| compound | symmetry | system | method | remark | valence band maximum below the vacuum level [eV] | experimental value |
|---|---|---|---|---|---|---|
| Ba4Si3Br2(10-1) surface | P21/c, monoclinic | top layer Ba, then Ba and Br, from the bulk band edges | r²SCAN+rVV10 | - | 1.92 | - |
| Bi3ScSe6(100) surface | P21/m, monoclinic | top layer Bi, then Se, from the bulk band edges | HSE | - | 5.05 | - |
| SiO2 | P21/c | (001) surface, ending in O over SiO, from the bulk band edges | r²SCAN | - | 7.65 | SiO2 (amorphous): surface ionisation energy = 9.4 eV |
| MgCrO4 | C2/m | (001) surface, ending in O over Cr, from the bulk band edges | r²SCAN | - | 8.27 | - |
| SbAsSe3(012) surface | P21/m, monoclinic | top layer a half layer of Se, then As, from the bulk band edges | r²SCAN+rVV10 | - | 5.53 | - |
| ordered In0.25Al0.75Sb(210) surface | P-43m, cubic | top layer Sb, then 2 Al, from the bulk band edges | r²SCAN+rVV10 | - | 4.80 | - |
| Ga6Te5Se | - | 2D sheet | mBEEF | doubtful | 5.49 | - |
| α-PbO2-type SnO2(010) surface | Pbcn, orthorhombic | top layer 2 O, then Sn, from the bulk band edges | HSE | - | 8.75 | SnO2 (rutile, P42/mnm): surface ionisation energy = 8.5 eV |
| SrMnGe(001) surface | P4/nmm, tetragonal | top layer Sr, then Ge, from the bulk band edges | HSE | - | 2.02 | - |
| monoclinic CuF2(110) surface | - | top layer a half layer of F, then a half layer of Cu, a half layer of F and Cu, from the bulk band edges | HSE | - | 8.98 | - |
| Cu2ZnSnSeS3(11-1) surface | P1, triclinic | top layer Cu, then SnS2, from the bulk band edges | HSE | - | 5.63 | - |
| SrV4O10 | P-1 | (010) surface, ending in VO2 over O, from the bulk band edges | r²SCAN+U | - | 5.81 | - |
| La3In5O12(110) surface | Ia-3d, cubic | - | r²SCAN | - | 5.52 | - |
| α-MnMoO4(110) surface | C2/m, monoclinic | - | r²SCAN+U | - | 5.93 | - |
| Rb2MnTe2(110) surface | Ibam, orthorhombic | top layer Rb, then Te, from the bulk band edges | HSE | - | 3.53 | - |
| ordered W0.5Mo0.5Se2(0001) surface | P-6m2, hexagonal | top layer Se, then W, from the bulk band edges | r²SCAN+rVV10 | - | 5.10 | - |